DFT results

Task: estimate the r2SCAN+rVV10 result for HfBi2 [#58].
Answer: total magnetic moment per atom 0.00 μ_B/atom

Q: What does r2SCAN+rVV10 give for YBi2S4Cl [C2/m]?
A: The electron mass parallel to the b-axis is 0.21 m₀, the me* at 17° from [101] is 0.27 m₀ and the me* at 8° from [10−1] is 0.54 m₀.

Task: estimate the MS-PBEl result for ZrTiO4 (zirconium titanate) [#5] (+1.5% biaxial strain in the (001) plane).
Answer: V/N 13.3 Å³/atom

Task: estimate the HSE06 + SOC result for holes in chalcopyrite CdSiAs2 [I-42d].
Answer: Seebeck coefficient α for a doping density of 1e+18/cm³ at room temperature 352 μV/K, Seebeck coefficient α for a doping density of 1e+19/cm³ at room temperature 187 μV/K, Seebeck coefficient α for a doping density of 1e+20/cm³ at room temperature 101 μV/K and Seebeck coefficient α for a doping density of 1e+21/cm³ at room temperature 51 μV/K

Experimentally, Xe (solid, Fm-3m) has a Debye temperature of 64 K (calorimetric, low-temperature specific heat).
Q: What does r2SCAN+rVV10 give for hcp xenon [#194]?
A: The bulk modulus divided by modulus of rigidity is 1.51, the compressional wave velocity is 1.44 km/s, the shear sound velocity is 0.86 km/s, the mean sound velocity vm is 0.95 km/s, the Debye characteristic temperature is 73 K and the κ_min is 0.12 W/(m·K).

Task: estimate the HSE06 with spin-orbit coupling result for Sc3SiSe2 [C2/c].
Answer: theoretical band gap 0.00 eV

Q: What does G₀W₀@r2SCAN give for CsAl3Sb2Te2 [#119]?
A: The theoretical G0W0 band gap is 2.25 eV.

Task: estimate the r2SCAN+rVV10 result for C13H10Ag3As2NO5 [P-1].
Answer: convex hull distance ΔE_hull 316 meV/atom, crystal binding energy relative to isolated atoms 4.82 eV atom⁻¹ and calculated density 3.10 g/cc

Q: What does DFT-r2SCAN give for MgMn2Rh3 [#123]?
A: The total magnetic moment per atom is 0.00 μ_B/atom.

Task: estimate the r2SCAN+rVV10 result for Na2LaBiTe4 [#10].
Answer: convex hull distance ΔE_hull 11 meV/atom, crystal binding energy relative to isolated atoms 3.52 eV atom⁻¹, calculated density 5.65 g/cc and SOC-corrected formation energy -1.097 eV atom⁻¹

Experiment gives KBe2(BO3)F2 (R32) a bulk modulus of 32 GPa (synchrotron powder XRD to 9.7 GPa).
Task: estimate the DFT-r2SCAN result for KBe2(BO3)F2 (potassium fluoroboratoberyllate) [#155].
Answer: compression modulus 54 GPa

Task: estimate the DFT-r2SCAN result for SrNiBN [#129].
Answer: Im ε_inter at ħω = 0.5 eV 26, Im ε_inter at ħω = 0.75 eV 12, Im ε_inter at ħω = 1 eV 9.1, Im ε_inter at ħω = 1.25 eV 9.8, Im ε_inter at ħω = 1.5 eV 9.9 and Im ε_inter at ħω = 2 eV 11